SiC(100) [F-43m] on a cubic BaO(100) substrate was studied in r2SCAN+rVV10, where its minimum atom–atom distance between film and substrate equals 1.24 Å.

A sheet of AsS2 [C2] (1 layer) was studied in r2SCAN+D3(BJ)-ATM, where its cleaving energy equals 0.2 J m⁻².

NH4Zn(HPO4)(H2PO4) [P21/c] was studied in r2SCAN+rVV10, where its volume equals 10 Å³ per atom. As measured, it has a volume of 10.29 Å³/atom (298 K, diffraction).

Within r2SCAN shifted to the HSE06 gap, Na2LiCe3S6 [C2/m] is found to have an index of refraction at 589 nm for light polarized perpendicular to the ab-plane of 2.08, a na(589 nm) of 2.23 and a n (E ∥ b, λ = 589 nm) of 2.23.

Within r2SCAN+rVV10 with HSE06 band edges, the tetragonal BPO4(100)/monoclinic SrAl4O7(001) interface is found to have a valence band offset of BPO4 with respect to SrAl4O7 of -2.08 eV and a conduction band offset of BPO4 with respect to SrAl4O7 of 1.97 eV.

Within r2SCAN, Hf2Rh3Sn [P-3m1] is found to have a 5d-projected local density of states at the Fermi level per eV per hafnium atom of 0.41, a 4d-projected local density of states at the Fermi level per eV per rhodium atom of 0.61, a 5s-projected local density of states at the Fermi level per eV per tin atom of 0.030 and a 5p-projected local density of states at the Fermi level per eV per tin atom of 0.42.

C13H15NO4 [P-1] was studied in HSE06, where its theoretical bandgap equals 3.8 eV.

Within r2SCAN, Li4SrAs2 [R-3m] is found to have a theoretical bandgap of 1.3 eV.

Si on Li's site in LiSi2N3 [Cmc21] (in the growth that favours it most) was studied in r2SCAN with HSE06 band edges, where its formation energy at the VBM for charge state +3 equals -4.00 eV, its formation energy at the VBM for charge state +2 equals -1.29 eV, its formation energy at the VBM for charge state +1 equals 1.54 eV, its formation energy at the VBM for charge state 0 equals 5.37 eV, its formation energy at the VBM for charge state -1 equals 9.86 eV and its formation energy at the VBM for charge state -2 equals 14.41 eV.

Cs4SrH6 [R-3c] was studied in r2SCAN+rVV10, where its minimum Sr–H interatomic distance equals 2.47 Å and its minimum Cs–H interatomic distance equals 3.03 Å.

Sr3Cu26O16 [R32] was studied in r2SCAN+U, where its total magnetic moment per atom equals 0.0 μB/atom.

Rh4PtGa5 [P4/mmm] was studied in r2SCAN, where its number of 4p electrons per gallium atom in filled states equals 2.1 and its EF-referenced center of mass of the occupied Ga 4p partial DOS equals -4.95 eV.